Computed values

Compound & Space group & Case & Theory & Remark & Result & measured \\
\hline
CaRuAs & P-6m2 & - & SevenNet-l3i5 (machine-learned potential) & without LO-TO splitting & top zone-centre optical mode 296 cm^-1 & - \\
ordered ZnSe0.25S0.75 & R3m & sulfur vacancy, 3a site at x = 0, y = 0, z = 0.56, growth conditions giving the lowest defect formation energy & r²SCAN with HSE06 band edges & further charges may be stable & formation energy in the +2 charge state with the Fermi level at the valence band maximum -0.28 eV; formation energy in the +1 charge state with the Fermi level at the valence band maximum 1.36 eV; formation energy in the 0 charge state with the Fermi level at the valence band maximum 2.14 eV; formation energy in the -1 charge state with the Fermi level at the valence band maximum 4.52 eV; formation energy in the -2 charge state with the Fermi level at the valence band maximum 6.81 eV & - \\
ordered In0.5Ga0.5S0.25Te0.75 & Pm & - & PET-MAD-S 1.6+D3(BJ) (machine-learned potential) & - & average volume per atom 31 Å^3/atom & - \\
a-InGaZnO4 & - & Pt(In) & HSE & this method failed its lab check; a learned potential made the glass & site-to-site spread (1σ) of the (+1/0) transition level above the valence band maximum 0.61 eV; site-to-site spread (1σ) of the (0/-1) transition level above the valence band maximum 0.39 eV; site-to-site spread (1σ) of the (-2/-3) transition level above the valence band maximum 0.34 eV & - \\
Ba2ZnV2O8 & P2_1/c & - & optB88-vdW & - & average volume per atom 15 Å^3/atom & volume 15.12 Å³/atom (diffraction) \\
vanadyl arsenate & Cc & - & r²SCAN & - & calculated electronic band gap 2.3 eV & - \\
Sc3SbSe2 & P-3m1 & - & r²SCAN+rVV10 & - & bulk modulus B 83 GPa & - \\
Y4IrSe2 & Cmcm & - & r²SCAN+rVV10 & - & net magnetic moment μ 0.0 μ_B/atom & - \\
NiPuBr6 & C2/m & - & r²SCAN+U+rVV10 & - & mdh* 4.5 m₀; NV (300 K) 2.4e+20 per cm³; splitting between the top valence band and the next same-spin band 0.00 eV & - \\
gallium triiodide & P2_1/c & - & r²SCAN+rVV10 & - & avg. Bader charge (Ga) 1.03 e; avg. Bader charge (I) -0.34 e & - \\
orthorhombic ruthenium diboride & - & - & HSE06 + SOC & - & electrical conductivity per relaxation time σ/τ of the undoped material at 300 K 300 ×10¹⁸ per Ω m s; electrical conductivity per relaxation time σ/τ of the undoped material at 600 K 300 ×10¹⁸ per Ω m s; electrical conductivity per relaxation time σ/τ of the undoped material at 900 K 300 ×10¹⁸ per Ω m s & - \\
ordered Ge0.6Sn0.4S0.6Te0.4 & Cm & - & GGA-PBEsol & - & calculated lowest direct bandgap 0.270 eV & - \\
monoclinic zirconium dioxide & - & fluorine interstitial paired with gallium substituting for zirconium & r²SCAN & - & metastable trap level Et − Ev (0/-) 1.38 eV; metastable trap level Et − Ev (-/2-) 1.08 eV & - \\
Li4AgCrCl8 & Cmmm & - & HSE & - & calculated minimum direct energy gap 3.01 eV & - \\
RbAg2F3 & Pmmn & - & r²SCAN + SOC & - & Eg (r2SCAN+SOC) 0.69 eV & - \\
Ni3InAl2 & P4/mmm & (110) surface, 6.2 Å film & GGA-PBEsol & - & surface energy 1.5 J/m^2 & - \\
CaS2 & Immm & on the lattice of BaS2 & r²SCAN+D3(BJ) & - & calculated electronic band gap 1.0 eV & - \\
ZnCdGePbAs4 & C2 & - & LDA & - & DOS within ~0.4 eV of EF 0.192 states/eV per atom & - \\
C17H16ClCuN3O2 & P2_1 & - & r²SCAN+rVV10 & - & onset of opposite-spin states below the top of the valence band 0.01 eV; opposite-spin conduction band edge above the CBM 1.26 eV & - \\
HfTa2Fe9 & R-3m & - & r²SCAN & - & DOS(EF) 0.51 per eV per atom & - \\
beta-lithium gallium oxide (010) surface & - & - & r²SCAN+rVV10 & - & surface electron affinity at the semilocal level 3.28 eV; surface semilocal ionization energy 7.22 eV & - \\
SrRh2P4 & I4/mmm & - & r²SCAN & - & principal EFG component Vzz at the P site 5.94 ×10²¹ V/m²; EFG asymmetry parameter η at the P site 0.55 & - \\
CuAuIn2S4 & Fmm2 & - & r²SCAN & - & E above hull 51 meV atom⁻¹; cohesive energy per atom 3.53 eV/atom; ρ_calc 5.62 g cm⁻³; formation energy per atom including spin-orbit coupling -0.530 eV/atom & - \\
NbRhP2 & Pnma & - & r²SCAN & - & avg. Bader charge (Nb) 1.40 e; avg. Bader charge (Rh) -0.20 e; avg. Bader charge (P) -0.60 e & - \\
Ta2WBe2 & P4/mbm & - & r²SCAN & - & DOS at the Fermi level (SOC included) 0.42 per eV per atom; cohesive energy including spin-orbit coupling 6.32 eV/atom & - \\
ordered Li2Zr0.5Ti0.5O3 & C2 & - & r²SCAN & - & effective mass of electrons 2.20 m₀ & - \\
YZrAu6 & Pmm2 & - & r²SCAN & - & unscreened Drude plasma frequency ħω_p 4.06 eV; lowest bare plasma energy over all polarisations 3.62 eV; lowest-energy plasmon 11.78 eV; −ε1/ε2 at 633 nm 0.00; solar absorptance of an opaque sample 41 %; visible transmittance T_vis at a film thickness of 10 nm 30 % & - \\
Ba2Ag3P4 & Ibam & - & r²SCAN & - & unscreened Drude plasma frequency ħω_p 2.97 eV; lowest bare plasma energy over all polarisations 2.56 eV; lowest-energy plasmon 0.89 eV; width of the transparency window above the plasmon 0.00 eV; solar absorptance of an opaque sample 66 %; visible transmittance T_vis at a film thickness of 10 nm 41 % & - \\
gallium niobate & I4_1md & - & r²SCAN & - & O 2p electron count per atom (filled states) 4.9; DOS-weighted average of E − E_VBM over occupied O 2p states -2.66 eV & - \\
Ta3TeI4Br3 & P3m1 & - & r²SCAN+rVV10 & - & avg. Bader charge (Ta) 1.36 e; avg. Bader charge (Te) -0.48 e; avg. Bader charge (I) -0.49 e; avg. Bader charge (Br) -0.54 e & - \\
SrCuSn2 & Cmcm & dilute Mn solute & r²SCAN & it replaces Cu & ΔH_soln (at solute saturation) 0.34 eV; ΔV 8.4 Å³ per solute atom; μ_solute 3.9 μB & - \\
Ni2SiO4 & Fd-3m & - & r²SCAN0 & in its own antiferromagnetic order & net magnetic moment μ 0.0 μ_B/atom & - \\